Simulation summary

* Cr3IrN (space group Pm-3m): r2SCAN electronic density of states near the Fermi level (within about 0.4 eV) 1.158 states/eV per atom
* Zn2Si2SbAs3 (space group C2), at 600 K: r2SCAN κ_ph 7.4 W/m·K, lattice contribution to thermal conductivity in the isotopically pure limit 7.5 W/m·K, lattice thermal conductivity of a polycrystal with 100 nm grains 3.8 W/m·K, lattice contribution to the thermal diffusivity 4.2 mm²/s, volumetric heat capacity at constant volume 1.77 MJ/(m³ K), heat-capacity-weighted anharmonic linewidth-to-frequency ratio in percent 1.4
* Pt2Ag4Au3 (space group P-1): r2SCAN reflectance (λ = 450 nm) 52 %, reflectance (λ = 550 nm) 59 %, reflectance (λ = 633 nm) 63 %, reflectance (λ = 650 nm) 64 %
* Pt2NiGe (space group Fmmm), electrons: r2SCAN + SOC (remark: The undoped crystal's own electrons and holes change the coefficient by 10 μV/K or more up to 10²¹ per cm³ at 300 K, up to 10²¹ at 600 K and up to 10²¹ at 900 K, and the second set's often at heavier doping and lower temperature too. Those values, of which some even have their sign reversed, hang on the overlap, and on giving electrons and holes the same relaxation time. HSE06 gives these bands no gap) (S²σ/τ)_max at room temperature 1.9 ×10¹⁰ W/(m K² s), (S²σ/τ)_max at T = 600 K 4.5 ×10¹⁰ W/(m K² s), (S²σ/τ)_max at T = 900 K 13 ×10¹⁰ W/(m K² s)
* MoMn3Ge2C2 (space group P3m1): PBEsol lowest q = 0 optical phonon frequency ν_opt (minus sign if imaginary) 86.82 cm-1
* DyAgSn (space group P6_3mc): r2SCAN percent change in lattice parameter a per 1% change in volume 0.27, % change in c per 1% change in cell volume 0.46
* pyrochlore Yb2Sn2O7: r2SCAN E_hull 0.0 meV/atom, crystal binding energy relative to isolated atoms 5.41 eV per atom, ρ 8.41 g cm⁻³, formation energy with SOC -2.651 eV per atom [measured: formation enthalpy = -3008 kJ/mol, or -2.834 eV/atom (drop solution calorimetry with the oxides' enthalpies)]
* NdThGeTaO8 (space group I-4): r2SCAN enthalpy of formation -3.25 eV per atom
* half-Heusler TiCoSb (space group F-43m), Co vacancy: r2SCAN with HSE06 band edges number of unpaired electrons in the +1 charge state 0.00, number of unpaired electrons in the -1 charge state 2
* TaO(PO4) (space group Cc): r2SCAN mean atomic volume 12.7 A^3/atom [measured: TaO(PO4) (P21/c): volume = 14.08 Å³/atom (diffraction)]
* Mo2TaVSe8 (space group Pmm2): PBEsol+DMFT max. long-lived d moment (PM state) 0.425 μB, maximum short-time (τ = 0) d-shell moment 1.860 μB, mass enhancement m*/m 1.224
* LaScNi4In2 (space group P-6m2): HSE06 mean atomic volume 17.8 A^3/atom
* FeNb3Se8S2 (space group Pm): r2SCAN+rVV10 enthalpy of formation -0.78 eV per atom
* Sr2IrAu3Ga4 (space group P-4m2): r2SCAN Bader partial charge averaged over Sr sites 1.43 e, Bader partial charge averaged over Ir sites -0.96 e, Bader partial charge averaged over Au sites -1.11 e, Bader partial charge averaged over Ga sites 0.35 e
* PdAu3Ag5Sn3 (space group P3m1), In substituting for Pd, 1 in 4: r2SCAN+SOC electronic density of states near the Fermi level (within about 0.4 eV) 0.329 states/eV per atom
* beta-Lu2Si2O7, native silicon interstitial (Si_i): r2SCAN with HSE06 band edges (remark: further charges may be stable) ZPL position for electron capture by a center of charge +4 3.47 eV, Franck-Condon shift d_FC for capture of an electron by a center of charge +4 2.28 eV, E_em (radiative e⁻ capture, initial charge +4) 1.19 eV, emission FWHM at room temperature for electron capture in charge state +4 0.82 eV
* CoNi2Cu5(11-20) surface (space group R3m), 3.7 Å film: r2SCAN (remark: doubtful) electronic density of states near the Fermi level (within about 0.2 eV) 0.488 states/eV per atom
* AlYPd2 (space group P4/mmm): HSE06 theoretical bandgap 0.00 eV
* P-421c Pd4S(001) on Fm-3m CaS(100): r2SCAN+rVV10 (remark: this method failed a lab check: work of separation) work per unit area to separate the interface into two free surfaces 1.43 J/m^2
* Zr2Pt2Te3Se5 (space group Pm), +1.6% uniaxial strain along [010]: LDA electronic density of states near the Fermi level (within about 0.4 eV) 0.230 states/eV per atom
* HgCdSeS (space group R3m), holes: r2SCAN + SOC (remark: The undoped crystal's own electrons and holes change the coefficient by 10 μV/K or more up to 10¹⁸ per cm³ at 300 K, up to 10¹⁹ at 600 K and up to 10²⁰ at 900 K, and the second set's often at heavier doping and lower temperature too. Those values, of which some even have their sign reversed, hang on the gap, and on giving electrons and holes the same relaxation time. r2SCAN usually makes a gap too narrow. HSE06 gives these bands a gap of 0.58 eV) (S²σ/τ)_max at room temperature 6.9 ×10¹⁰ W/(m K² s), (S²σ/τ)_max at T = 600 K 21 ×10¹⁰ W/(m K² s), (S²σ/τ)_max at T = 900 K 40 ×10¹⁰ W/(m K² s)
* CuSc4N3 (space group P6_3/mmc): r2SCAN net spin moment 0.15 μB per atom
* Ag3AsO3 (space group R3c): HSE06 theoretical E_g (direct) 3.181 eV
* cubic La2O3 (110)/bcc W (110) interface: r2SCAN+rVV10 (remark: carriers leaked into the film; this method missed its lab check) high-frequency relative permittivity ε_∞ of the film normal to the interface 4.07